Ca3Tl2Cd (space group P-3m1)
functional: r²SCAN
remark: doubtful: it includes the strain energy of another functional's geometry
energy of mixing ΔE_mix (reference states: CaTl and CaCd, both in space group Pm-3m): -9.991 meV atom⁻¹

trigonal TaTiMo (space group P3m1)
functional: optB88-vdW
remark: doubtful
mean carrier speed at the Fermi energy: 3.160 10⁵ m/s

CaAl2Si2-type BaMg2As2
functional: HSE06@PBE
calculated minimum direct energy gap: 2.252 eV

PrMg4Zr (space group P4/nmm)
functional: r²SCAN
formation energy: -0.04 eV atom⁻¹

monoclinic Hf4Se3S5 (space group Cm), 2D slab, 2L
functional: SevenNet-0+D3(BJ) (machine-learned potential)
cleaving energy: 0.43 J/m2

rhombohedral TaSiB2 (space group R-3m)
functional: PET-MAD-S 1.6 (machine-learned potential)
lowest Γ-point phonon frequency excluding acoustic modes (imaginary reported as negative): 154.7 cm^-1

NiAs-type SnCu (space group P6_3/mmc)
functional: vdW-DF-cx
calculated Eg: 0.00 eV

hexagonal LiH (lithium hydride) (space group P6_3/mmc), temperature: 600, bands: hse06, doping: 20
functional: r2SCAN's bands fitted to HSE06's (with spin-orbit coupling)
Eg used (HSE06+SOC, < 0 for band overlap): 4.63 eV

monoclinic K2Be2TeS4 (space group C2/m)
functional: r²SCAN
remark: without LO-TO splitting
top zone-centre optical mode: 601 cm^-1

rhombohedral KNi6Sn6 (space group R-3m)
functional: r2SCAN+rVV10
crystal density: 7.06 g cm⁻³
E_coh per atom: 4.12 eV atom⁻¹
N(EF): 0.719 per eV per atom

(Ca, O) pair in the AlN host
functional: HSE06 with charge correction, and PBE+U band edges corrected to HSE06
trap level above the valence band edge: 0.7626 eV

tetragonal Ca2ZnN2 (space group I4/mmm)
functional: GGA-PBE
formation energy: -0.70 eV atom⁻¹
experiment: formation enthalpy = -379 kJ/mol (298 K, calorimetry)

InAlP2 (space group P-4m2), +2.4% biaxial strain in the (100) plane
functional: GLLB-SC
remark: doubtful
effective mass of electrons: 0.32 m_e

triclinic TcAsS (space group P-1)
functional: r²SCAN
crystal density: 6.08 g cm⁻³
E_hull (compound itself excluded from the hull): 187 meV atom⁻¹
E_coh per atom: 4.37 eV atom⁻¹
N(EF): 0.19 per eV per atom

tetragonal SrCaCuH6 (space group P4/nmm)
functional: r²SCAN
magnetic moment per atom: 0.00 μ_B/atom

cubic Fe2CoRh (space group Fm-3m)
functional: r²SCAN
maximum local magnetic moment: 3.28 Bohr magnetons
magnetization: 2.15 T
magnitude of the spin polarisation P at the Fermi energy: 58 %
magnetic energy difference ΔE = E_other − EFM (lowest-energy other order): 189 meV per magnetic atom